[PBEsol] Ge3Si (P-4m2): lowest zone-center optical phonon frequency (negative if imaginary) = 82.01 cm-1, isotropically averaged linear thermal expansion coefficient (TEC) at 300 K = 5.146 ppm/K, basal-plane linear expansion coefficient α_⊥ at 300 K = 5.306 ppm/K, linear thermal expansivity along c at 300 K = 4.827 ppm/K, thermodynamic Grüneisen parameter γ_th at 300 K = 0.683, molar heat capacity at constant pressure and 300 K = 89.72 J/(mol K)
[PBEsol] fluorite-type strontium chloride (SrCl2) (Fm3̄m), at 1 GPa: lowest zone-center optical phonon frequency (negative if imaginary) = 150.8 cm-1, isotropically averaged linear thermal expansion coefficient (TEC) at 300 K = 19.85 ppm/K, thermodynamic Grüneisen parameter γ_th at 300 K = 1.730, molar heat capacity at constant pressure and 300 K = 73.95 J/(mol K), entropy at 298.15 K = 110.91 J/(mol K); vs observed: SrCl2 (CaF2 type, Fm-3m) at ambient pressure: standard entropy = 27.45 cal/(mol K) (298 K); SrCl2 (Fm-3m) at ambient pressure: linear thermal expansion coefficient = 21 10⁻⁶/K (298 K), heat capacity = 75.6 J/(mol K) (298.15 K, evaluated compilation)
[PET-OMAD-S (machine-learned potential)] perovskite-type YRh3B (Pm-3m): lowest zone-center optical phonon frequency (negative if imaginary) = 122.1 cm-1, isotropically averaged linear thermal expansion coefficient (TEC) at 300 K = 7.509 ppm/K, thermodynamic Grüneisen parameter γ_th at 300 K = 1.665, molar heat capacity at constant pressure and 300 K = 110.00 J/(mol K), entropy at 298.15 K = 145.05 J/(mol K)
[PBEsol] TaNbC2 (P-3m1): lowest zone-center optical phonon frequency (negative if imaginary) = 82.27 cm-1, isotropically averaged linear thermal expansion coefficient (TEC) at 300 K = 4.910 ppm/K, basal-plane linear expansion coefficient α_⊥ at 300 K = 1.821 ppm/K, linear thermal expansivity along c at 300 K = 11.09 ppm/K, thermodynamic Grüneisen parameter γ_th at 300 K = 1.569, molar heat capacity at constant pressure and 300 K = 79.12 J/(mol K)
[PBEsol] cubic AgMgPdSn (F4̄3m): lowest zone-center optical phonon frequency (negative if imaginary) = 84.30 cm-1, isotropically averaged linear thermal expansion coefficient (TEC) at 300 K = 21.06 ppm/K, thermodynamic Grüneisen parameter γ_th at 300 K = 2.811, molar heat capacity at constant pressure and 300 K = 101.92 J/(mol K), entropy at 298.15 K = 171.36 J/(mol K)
[PET-OMAD-S (machine-learned potential)] hexagonal PtPb (P6₃/mmc): lowest zone-center optical phonon frequency (negative if imaginary) = 70.95 cm-1, isotropically averaged linear thermal expansion coefficient (TEC) at 300 K = 19.22 ppm/K, basal-plane linear expansion coefficient α_⊥ at 300 K = 27.94 ppm/K, linear thermal expansivity along c at 300 K = 1.771 ppm/K, thermodynamic Grüneisen parameter γ_th at 300 K = 2.991, molar heat capacity at constant pressure and 300 K = 51.62 J/(mol K)
[PET-OMAD-S (machine-learned potential)] tetragonal LaNi₂Si₂ (I4/mmm): lowest zone-center optical phonon frequency (negative if imaginary) = 118.1 cm-1, isotropically averaged linear thermal expansion coefficient (TEC) at 300 K = 12.10 ppm/K, thermodynamic Grüneisen parameter γ_th at 300 K = 1.782, molar heat capacity at constant pressure and 300 K = 116.10 J/(mol K), entropy at 298.15 K = 150.70 J/(mol K)
[PET-OMAD-S (machine-learned potential)] tetragonal Pt₂CuAl (P4/mmm): lowest zone-center optical phonon frequency (negative if imaginary) = 97.99 cm-1, isotropically averaged linear thermal expansion coefficient (TEC) at 300 K = 9.763 ppm/K, thermodynamic Grüneisen parameter γ_th at 300 K = 2.029, molar heat capacity at constant pressure and 300 K = 95.52 J/(mol K), entropy at 298.15 K = 136.60 J/(mol K)
[PBEsol] CuS2 (Pa-3): lowest zone-center optical phonon frequency (negative if imaginary) = 101.4 cm-1, isotropically averaged linear thermal expansion coefficient (TEC) at 300 K = 14.18 ppm/K, thermodynamic Grüneisen parameter γ_th at 300 K = 1.627, molar heat capacity at constant pressure and 300 K = 70.08 J/(mol K), entropy at 298.15 K = 88.56 J/(mol K)
[PBE] tetragonal palladium(II) oxide (PdO) (P4₂/mmc): lowest zone-center optical phonon frequency (negative if imaginary) = 150.3 cm-1, isotropically averaged linear thermal expansion coefficient (TEC) at 300 K = 6.610 ppm/K, basal-plane linear expansion coefficient α_⊥ at 300 K = 6.116 ppm/K, linear thermal expansivity along c at 300 K = 7.598 ppm/K, thermodynamic Grüneisen parameter γ_th at 300 K = 1.177, molar heat capacity at constant pressure and 300 K = 39.66 J/(mol K); vs observed: linear thermal expansion coefficient = 6.7 10⁻⁶/K (tetragonal, along a, 293 to 1023 K), linear thermal expansion coefficient = 7.7 10⁻⁶/K (tetragonal, along c, 293 to 1023 K), heat capacity = 31 J/(mol K) (298 K)
[PBEsol] 1T-palladium ditelluride (PdTe2), at 1 GPa: lowest zone-center optical phonon frequency (negative if imaginary) = 82.37 cm-1, isotropically averaged linear thermal expansion coefficient (TEC) at 300 K = 11.34 ppm/K, thermodynamic Grüneisen parameter γ_th at 300 K = 1.466, molar heat capacity at constant pressure and 300 K = 74.58 J/(mol K), entropy at 298.15 K = 123.51 J/(mol K); vs observed: PdTe2 (Cd(OH)2 (C6) type, P-3m1) at ambient pressure: linear thermal expansion coefficient = 30 10⁻⁶/K (along c, 293 to 557 K, high-temperature X-ray diffraction); PdTe2 (P-3m1) at ambient pressure: heat capacity = 18.31 cal/(mol K) (298 K); PdTe2 (merenskyite, P-3m1) at ambient pressure: standard entropy = 126.6 J/(mol K) (298.15 K)
[PBEsol] L12 AuCu3 (Pm-3m), at 8 GPa: lowest zone-center optical phonon frequency (negative if imaginary) = 137.0 cm-1, isotropically averaged linear thermal expansion coefficient (TEC) at 300 K = 10.79 ppm/K, thermodynamic Grüneisen parameter γ_th at 300 K = 2.162, molar heat capacity at constant pressure and 300 K = 96.88 J/(mol K), entropy at 298.15 K = 133.52 J/(mol K); vs observed: Cu0.75Au0.25 (Pm-3m) at ambient pressure: heat capacity = 24.5 J/(mol K) (298.15 K, isothermal calorimetry), standard entropy = 37.15 J/(mol K) (S(298.15 K) - S(0) from isothermal calorimetry); AuCu3 (AuCu3 I, ordered, Pm-3m) at ambient pressure: linear thermal expansion coefficient = 15.9 10⁻⁶/K (293 K)
[PBEsol] tetragonal YRu₂Si₂ (I4/mmm): lowest zone-center optical phonon frequency (negative if imaginary) = 142.3 cm-1, isotropically averaged linear thermal expansion coefficient (TEC) at 300 K = 6.632 ppm/K, thermodynamic Grüneisen parameter γ_th at 300 K = 1.433, molar heat capacity at constant pressure and 300 K = 112.20 J/(mol K), entropy at 298.15 K = 132.30 J/(mol K)
[PBEsol] Heusler ScNi₂Sn: lowest zone-center optical phonon frequency (negative if imaginary) = 105.8 cm-1, isotropically averaged linear thermal expansion coefficient (TEC) at 300 K = 13.91 ppm/K, thermodynamic Grüneisen parameter γ_th at 300 K = 2.213, molar heat capacity at constant pressure and 300 K = 99.00 J/(mol K), entropy at 298.15 K = 140.96 J/(mol K)
[PBEsol] blue gold (AuIn₂): lowest zone-center optical phonon frequency (negative if imaginary) = 118.8 cm-1, isotropically averaged linear thermal expansion coefficient (TEC) at 300 K = 16.80 ppm/K, thermodynamic Grüneisen parameter γ_th at 300 K = 2.038, molar heat capacity at constant pressure and 300 K = 76.29 J/(mol K), entropy at 298.15 K = 139.77 J/(mol K)
[PBEsol] hexagonal close-packed magnesium metal (Mg), at 1 GPa: lowest zone-center optical phonon frequency (negative if imaginary) = 130.4 cm-1, isotropically averaged linear thermal expansion coefficient (TEC) at 300 K = 21.02 ppm/K, basal-plane linear expansion coefficient α_⊥ at 300 K = 19.04 ppm/K, thermodynamic Grüneisen parameter γ_th at 300 K = 1.478, molar heat capacity at constant pressure and 300 K = 24.30 J/(mol K), entropy at 298.15 K = 30.64 J/(mol K); vs observed: Mg (P63/mmc) at ambient pressure: linear thermal expansion coefficient = 25 10⁻⁶/K (single crystal, in the basal plane), Grüneisen parameter = 1.42; Mg (hcp (A3), P63/mmc) at ambient pressure: standard entropy = 32.68 J/(mol K) (298 K); Mg (hcp, P63/mmc) at ambient pressure: heat capacity = 24.62 J/(mol K) (293 K); Mg (hexagonal, P63/mmc) at ambient pressure: linear thermal expansion coefficient = 26 10⁻⁶/K
[PBEsol] tetragonal GeSiC₂ (P4̄m2): lowest zone-center optical phonon frequency (negative if imaginary) = 282.2 cm-1, isotropically averaged linear thermal expansion coefficient (TEC) at 300 K = 2.844 ppm/K, basal-plane linear expansion coefficient α_⊥ at 300 K = 2.794 ppm/K, linear thermal expansivity along c at 300 K = 2.945 ppm/K, thermodynamic Grüneisen parameter γ_th at 300 K = 0.769, molar heat capacity at constant pressure and 300 K = 60.48 J/(mol K)
[PET-OMAD-S (machine-learned potential)] AgInTe2 (I-42d): lowest zone-center optical phonon frequency (negative if imaginary) = 32.54 cm-1, isotropically averaged linear thermal expansion coefficient (TEC) at 300 K = 11.11 ppm/K, thermodynamic Grüneisen parameter γ_th at 300 K = 1.092, molar heat capacity at constant pressure and 300 K = 98.32 J/(mol K), entropy at 298.15 K = 188.36 J/(mol K); vs observed: linear thermal expansion coefficient = 4.3 10⁻⁶/K (chalcopyrite, polycrystal)
[PET-OMAD-S (machine-learned potential)] 4H-gold (Au): lowest zone-center optical phonon frequency (negative if imaginary) = 28.12 cm-1, isotropically averaged linear thermal expansion coefficient (TEC) at 300 K = 16.26 ppm/K, thermodynamic Grüneisen parameter γ_th at 300 K = 3.280, molar heat capacity at constant pressure and 300 K = 25.71 J/(mol K), entropy at 298.15 K = 48.63 J/(mol K); vs observed: Au (Fm-3m): linear thermal expansion coefficient = 13.8 10⁻⁶/K, Grüneisen parameter = 3, heat capacity = 25.4 J/(mol K) (298.15 K, evaluated compilation), standard entropy = 11.4 cal/(mol K) (298 K, third-law calorimetry)
[PET-OMAD-S (machine-learned potential)] In2GaP3 (I-4m2): lowest zone-center optical phonon frequency (negative if imaginary) = 63.00 cm-1, isotropically averaged linear thermal expansion coefficient (TEC) at 300 K = 4.275 ppm/K, thermodynamic Grüneisen parameter γ_th at 300 K = 0.561, molar heat capacity at constant pressure and 300 K = 135.00 J/(mol K), entropy at 298.15 K = 184.80 J/(mol K)
[PBEsol] orthorhombic K₂AgP (Cmcm): lowest zone-center optical phonon frequency (negative if imaginary) = 71.56 cm-1, isotropically averaged linear thermal expansion coefficient (TEC) at 300 K = 28.70 ppm/K, thermodynamic Grüneisen parameter γ_th at 300 K = 1.471, molar heat capacity at constant pressure and 300 K = 99.44 J/(mol K), entropy at 298.15 K = 163.36 J/(mol K)
[PBEsol] anduoite (ruthenium diarsenide) (RuAs2): lowest zone-center optical phonon frequency (negative if imaginary) = 128.6 cm-1, isotropically averaged linear thermal expansion coefficient (TEC) at 300 K = 6.273 ppm/K, thermodynamic Grüneisen parameter γ_th at 300 K = 1.378, molar heat capacity at constant pressure and 300 K = 68.97 J/(mol K), entropy at 298.15 K = 81.60 J/(mol K)
[PET-OMAD-S (machine-learned potential)] rhombohedral Al₂PSb (R3m): lowest zone-center optical phonon frequency (negative if imaginary) = 41.34 cm-1, isotropically averaged linear thermal expansion coefficient (TEC) at 300 K = 4.088 ppm/K, thermodynamic Grüneisen parameter γ_th at 300 K = 0.523, molar heat capacity at constant pressure and 300 K = 87.92 J/(mol K), entropy at 298.15 K = 111.04 J/(mol K)
[PBEsol] tetragonal In₂AlP₃ (I4̄m2): lowest zone-center optical phonon frequency (negative if imaginary) = 63.29 cm-1, isotropically averaged linear thermal expansion coefficient (TEC) at 300 K = 3.944 ppm/K, thermodynamic Grüneisen parameter γ_th at 300 K = 0.557, molar heat capacity at constant pressure and 300 K = 132.30 J/(mol K), entropy at 298.15 K = 171.48 J/(mol K)